DFT results

Measurements on unstrained NaCuSe (P4/nmm) find a volume of 19.11 Å³/atom (diffraction). r2SCAN predicts that NaCuSe (Cmme) (-2% biaxial strain in the (001) plane) (remark: doubtful: it relaxed to a cell whose proportions differ from the given one's by over 8%) has a volume of 25 Å3/atom.
r2SCAN gives Mg3ZnHgSTe4 (Cm, No. 8) a volume of 31 Å3/atom.
r2SCAN predicts that the Cr-Fe-Al compound CrFe2Al (P4/mmm, No. 123) has a volume of 11 Å3/atom.
HSE06 gives indium tin oxide (InSnO3) (P-31m, No. 162) a volume of 17 Å3/atom.
r2SCAN predicts that Ca2Cu4AsP3 (P-4m2, No. 115) has a volume of 16 Å3/atom.
r²SCAN+rVV10 predicts that the In-Sn-Bi compound In7SnBi2 (P-1, No. 2) has a volume of 28 Å3/atom.
r2SCAN predicts that lithium gold gallium sulfide (LiAuGa2S4) (I-4, No. 82) has a volume of 21 Å3/atom.
r²SCAN+rVV10 gives silver iron tin selenide (Ag2FeSnSe4) (Pmn21, No. 31) a volume of 26 Å3/atom.